First-principles data

HSE06 hybrid DFT run on Al4Si3O12 (Pnma) finished: E_f = -2.94 eV/atom
PET-MAD-S 1.6 (machine-learned potential) run on NaInSiF6 (P312) finished: E_f = -3.03 eV/atom
DFT (PBEsol) run on KNa2LaI6 (R3) (remark: without LO-TO splitting) finished: top zone-centre optical mode = 152 cm^-1
r2SCAN+rVV10 run on Ba4Ga4SnSe12 (P-421c, No. 114) finished: ω_max = 286 cm^-1, zone-center wavenumber νLO of the highest longitudinal mode = 286 cm^-1, average phonon frequency = 133 cm^-1, Debye temperature θD from the average phonon frequency = 256 K, maximum phonon gap = 43 cm^-1, phonon zero-point energy EZP = 24.8 meV per atom
DFT-LDA run on Sc2MnTiO6 (R3, No. 146) finished: magnetic moment per atom = 0.50 μB/atom
DFT (PBEsol) run on Cs3RbK2BiAs (P3m1, No. 156), superlattice with a 1 + 1 repeat finished: E_f = -0.34 eV/atom
r2SCAN meta-GGA run on NiAs-type IrSn (P63/mmc, No. 194) finished: principal EFG component Vzz at the Sn site = 6.49 ×10²¹ V/m², asymmetry parameter of the electric field gradient at Sn = 0.00
HSE06 with spin–orbit coupling run on CaTe2O5 (P21/c, No. 14), electrons finished: maximum PF/τ at 300 K = 4.2 ×10¹⁰ W/(m K² s), maximum PF/τ at 600 K = 9.4 ×10¹⁰ W/(m K² s), maximum PF/τ at 900 K = 13 ×10¹⁰ W/(m K² s)
r2SCAN meta-GGA run on beta-NaFeO2-type LiInS2, for T = 300 K finished: phonon frequency at 50% of cumulative κ_lat (grain size 100 nm) = 50 cm^-1, phonon frequency at 90% of cumulative κ_lat (grain size 100 nm) = 105 cm^-1
HISS+SOC run on PbHgSn2Se4 (C2/m, No. 12) finished: average volume per atom = 26.8 Å³/atom
r2SCAN shifted to the HSE06 gap run on Rb4CdF6 (R-3c) finished: direct absorption onset at α = 1 μm⁻¹ = 7.33 eV, calculated E_onset − Eg = 0.64 eV, direct absorption onset at α = 10 μm⁻¹ = 7.97 eV, direct absorption coefficient at 589 nm = 0.00 per μm, ideal solar cell efficiency for a 0.5 μm thick absorber with direct absorption only = 0.0 %
r2SCAN+rVV10 run on P4/nmm PrOBr(001) with a P41212 TeO2(101) overlayer finished: work of interfacial separation = 0.247 J m⁻², minimum atom–atom distance between film and substrate = 3.24 Å, interfacial dipole = -0.0377 eV
DFT (PBEsol) run on CsMg2Zn2As3 (Pmmm), neutral He interstitial, 32-atom cell, from the pure elements finished: energy of formation = 0.59 eV
r2SCAN+rVV10 run on Sr5Bi3H (I4/mcm, No. 140) finished: distance to the convex hull = 0.0 meV per atom, cohesive energy = 3.26 eV/atom, crystal density = 5.84 g cm⁻³, heat of formation with spin-orbit effects included = -1.057 eV/atom
r2SCAN meta-GGA run on Na3LiFeH6 (R-3m, No. 166) finished: average volume per atom = 11.6 Å³/atom
r2SCAN meta-GGA run on Hf2In5 (P4/mbm) (remark: metallic, and in good metals electrons carry most of the heat) finished: electronic thermal conductivity from the Wiedemann–Franz law at 300 K = 24 W m-1 K-1, B/G ratio = 1.61, compressional wave velocity = 3.97 km s⁻¹, shear wave velocity = 2.32 km s⁻¹, average sound speed v_avg = 2.57 km s⁻¹, θD = 268 K, minimum phonon thermal conductivity = 0.59 W m-1 K-1
TASK run on KSrSb (P4/nmm, No. 129) finished: median of the energy distribution of optical transitions = 5.085 eV
r2SCAN+rVV10 run on inverse Heusler Fe2CoSi (F-43m) finished: DOS near EF (about ±0.2 eV) = 0.507 states/eV per atom, mean carrier speed at the Fermi energy = 3.881 10⁵ m/s, near-EF spin polarization = -5.46 %, highest spin moment of any atom = 2.824 Bohr magnetons
r2SCAN+U run on MnIn2SbO8 (Cmmm, No. 65) finished: absorptive part of the interband relative permittivity at 0.5 eV = 11, absorptive part of the interband relative permittivity at 0.75 eV = 3.3, absorptive part of the interband relative permittivity at 1 eV = 1.7, absorptive part of the interband relative permittivity at 1.25 eV = 1.4, absorptive part of the interband relative permittivity at 1.5 eV = 0.77, absorptive part of the interband relative permittivity at 2 eV = 0.98
AM05 run on Ga2AlNP2 (Imm2, No. 44) finished: E_f = -0.44 eV/atom
r2SCAN meta-GGA run on Sc7SnS5 (Cmcm, No. 63) finished: g(EF) = 0.74 per eV per atom
DFT-LDA run on Ti3Pt (Pm-3n, No. 223), at 3 GPa finished: average volume per atom = 14.8 Å³/atom [observed: Ti3Pt (Pm-3n) at ambient pressure: volume 15.91 Å³/atom (diffraction)]
r2SCAN with spin–orbit coupling run on C15H11FO (Cc, No. 9) finished: valence-band spin splitting = 2 meV, spin-orbit-induced spin splitting in the conduction band = 0.00 meV
r2SCAN+rVV10 run on Cs4CeO4 (C2/m, No. 12) finished: conduction-band effective mass along b = 9.8 m_e, effective mass mn* for electrons 17° away from [101] = 27 m_e